DFT results

1. tetragonal MgNiP (space group P4/nmm, tetragonal): r²SCAN (ρλ)_max (worst transport axis) 17.1 ×10⁻¹⁶ Ω m²
2. tetragonal Pb4ZrTi3O12 (space group I4mm, tetragonal): r²SCAN (remark: signs depend on the cell's orientation) piezoelectric strain constant d15 -105 pC/N, piezoelectric strain constant d31 23.8 pC/N, piezoelectric strain constant d33 -121 pC/N
3. monoclinic KCuMoCl6 (space group C2/c, monoclinic): HSE theoretical smallest valence-to-conduction band separation at the same k-point 1.62 eV
4. orthorhombic NbRuIrCo (space group Pmmm, orthorhombic), -1.6% biaxial strain in the (001) plane: MACE-MPA-0 (machine-learned potential) lowest zone-center optical phonon frequency (negative if imaginary) 116.6 cm⁻¹
5. fcc Pd, -1.5% biaxial strain in the (111) plane: GGA-PBEsol density of states within about 0.2 eV of the Fermi energy 2.114 states/eV per atom, Fermi-surface average of v_F 3.080 10⁵ m/s, ħω_p (directional average) 7.692 eV, basal-plane Drude plasma energy ħω_p 7.929 eV, ω_p ∥ c 7.194 eV, ⟨ρλ⟩ (orientational average) 3.990 10⁻¹⁶ Ω m²; vs experiment: unstrained Pd (Fm-3m): plasma energy = 5.46 eV (Drude fit by eye to infrared optical constants), plasma energy = 6.5 eV (crystalline, Drude range up to 0.16 eV, damping 0.16 eV, optical), plasma energy = 5.67 eV (from infrared Drude fit, optical)
6. Ba4PtAu (space group P4/mmm): r²SCAN Ba 5p electron count per atom (filled states) 6.0, occupied Ba 5p band center relative to the Fermi level -14.56 eV, Pt 5d electron count per atom (filled states) 9.5, occupied Pt 5d band center relative to the Fermi level -3.00 eV, Au 5d electron count per atom (filled states) 9.8, occupied Au 5d band center relative to the Fermi level -4.88 eV
7. rhombohedral CoRh2Pd (space group R3m, rhombohedral): r²SCAN mean Bader basin volume V_Bader of Co 10.6 Å³, mean Bader basin volume V_Bader of Rh 14.5 Å³, mean Bader basin volume V_Bader of Pd 14.4 Å³
8. triclinic Ba3BiSnO4 (space group P1, triclinic): r²SCAN ρ_calc 5.87 g/cm^3, decomposition energy (negative if stable) 171 meV/atom, cohesive energy (E_coh) 4.67 eV atom⁻¹
9. monoclinic Pd6Ag3Sb (space group P2_1/m, monoclinic): r²SCAN Drude plasma energy ħΩ_p 3.80 eV, v_F,rms 5.33 ×10⁵ m/s, ρλ 19.4 ×10⁻¹⁶ Ω m², minimum plasma frequency 3.30 eV, maximum plasma frequency 4.29 eV, best-axis ρλ 16.0 ×10⁻¹⁶ Ω m²
10. orthorhombic YNb6Sn6 (space group Immm, orthorhombic): r²SCAN unscreened free-electron (Drude) plasma energy 2.39 eV, minimum unscreened plasma energy over polarizations 2.33 eV, lowest plasmon energy ħω_pl 16.89 eV, solar absorptance at zero transmittance 45 %, fraction of daylight transmitted by a 10-nm-thick film 26 %, energy width ΔE of the hyperbolic window 0.00 eV
11. orthorhombic SrCa2WN4 (space group Pmn2_1, orthorhombic): r²SCAN G-modulus 28.0 GPa, modulus of elasticity 75.7 GPa, Poisson's ratio (μ) 0.35, ρ_calc 4.83 g/cm^3, modulus of hydrostatic compression 76.3 GPa, universal anisotropy factor A_U 1.8
12. LuScTe2BrCl (space group Pmm2): rVV10 lowest zone-center optical phonon frequency (negative if imaginary) 46.94 cm⁻¹
13. GeTe(11-20) (R3m) on a SiC(110) (F-43m) substrate: r2SCAN+rVV10 work of separation 2.03 J m⁻², minimum atom–atom distance between film and substrate 2.04 Å, interface dipole -0.662 eV
14. hexagonal LiVTe2 (space group P6_3/mmc, hexagonal), on the lattice of LiNbTe2: r²SCAN elastic stiffness constant C33 65.39 GPa, elastic stiffness constant C44 24.56 GPa, Voigt-Reuss-Hill Poisson ratio ν_VRH 0.212, longitudinal sound velocity v_l (polycrystalline) 3.734 km s⁻¹, isotropic aggregate V_S 2.257 km s⁻¹, elastic-constant Debye temperature T_D 261.4 K
15. Sr2GeN2 (space group Cmce), (100) surface, ending in Sr2GeN2 over Sr2GeN2: r²SCAN direction-averaged surface stress (tensile positive) 1.1 N/m
16. orthorhombic Ta3W (space group Immm, orthorhombic): PBEsol+SOC electron-phonon coupling strength 0.52, share of the total EPC constant due to the three lowest-frequency phonon branches 36 %, superconducting critical temperature T_c 1.3 K, anisotropic superconducting transition temperature 1.5 K, T_c^McMillan 1.5 K, Tc (Allen-Dynes) 1.5 K
17. rhombohedral Rb2HfTe3O12 (space group R-3m, rhombohedral): r²SCAN ρ_calc 5.64 g/cm^3, decomposition energy (negative if stable) -96 meV/atom, cohesive energy (E_coh) 4.49 eV atom⁻¹
18. HfN2 (space group I4/mcm): r²SCAN G-modulus 183 GPa, modulus of elasticity 454 GPa
19. tetragonal Rb2PbCuF6 (space group I4/m, tetragonal): r2SCAN+U cell volume per atom 17.2 A^3/atom
20. monoclinic YCuS2 (space group P2_1/c, monoclinic): r²SCAN m_e*[010] 0.38 m₀, electron effective mass at 18° from [101] 0.39 m₀, electron effective mass at 21° from [10−1] 1.2 m₀
21. cubic Co4Si3Ge5 (space group P-43m, cubic): PET-OMAD-S (machine-learned potential) isotropic aggregate V_S 2.882 km s⁻¹, elastic-constant Debye temperature T_D 402.5 K
22. trigonal In2AlP2Sb (space group P3m1, trigonal): HSE cell volume per atom 26.7 A^3/atom
23. orthorhombic ScFe2CP (space group Cmcm, orthorhombic): r²SCAN normalized volume derivative of the magnetic moment, (V/M)(dM/dV) 2.50, modulus of hydrostatic compression 146 GPa
24. tetragonal AgO: r²SCAN energy above the convex hull 0.0 meV/atom, cohesive energy (E_coh) 3.01 eV atom⁻¹, ρ_calc 7.65 g/cm^3; vs experiment: AgO (P21/c): density = 7.483 g/cm³ (298 K)
25. SrAg3Ge (space group I4mm): r²SCAN reflectivity (450 nm) 59 %, reflectivity (550 nm) 61 %, reflectivity (633 nm) 54 %, reflectivity (650 nm) 53 %
26. rhombohedral Nb2GaC (space group R3m, rhombohedral): r²SCAN mean Bader charge on niobium atoms 1.23 e, mean Bader charge on gallium atoms -0.64 e, mean Bader charge on carbon atoms -1.82 e
27. rhombohedral BaPdAgAu (space group R3m, rhombohedral): r²SCAN ε_2^inter(3 eV) 7.3, ε_2^inter(5 eV) 4.1
28. monoclinic HfSe3 (space group P2_1/m, monoclinic), -1.5% uniaxial strain along [010]: r2SCAN+D3(BJ) cell volume per atom 23.3 A^3/atom
29. Mg4Se3S (space group R3m), holes: HSE06+SOC Seebeck coefficient (1e+18 cm⁻³ doping, 600 K) 630 uV/K, Seebeck coefficient (1e+19 cm⁻³ doping, 600 K) 434 uV/K, Seebeck coefficient (1e+20 cm⁻³ doping, 600 K) 251 uV/K, Seebeck coefficient (1e+21 cm⁻³ doping, 600 K) 127 uV/K
30. monoclinic BaAg2GeSeS3 (space group Cm, monoclinic), holes: HSE06+SOC Seebeck coefficient (1e+18 cm⁻³ doping, 600 K) 500 uV/K, Seebeck coefficient (1e+19 cm⁻³ doping, 600 K) 304 uV/K, Seebeck coefficient (1e+20 cm⁻³ doping, 600 K) 131 uV/K, Seebeck coefficient (1e+21 cm⁻³ doping, 600 K) 59 uV/K
31. orthorhombic YAsSe (space group Cmce, orthorhombic): r²SCAN net magnetic moment μ 0.00 μ_B/atom
32. rhombohedral LiTiSn(PO4)3 (space group R3c, rhombohedral): r²SCAN heat of formation -2.51 eV atom⁻¹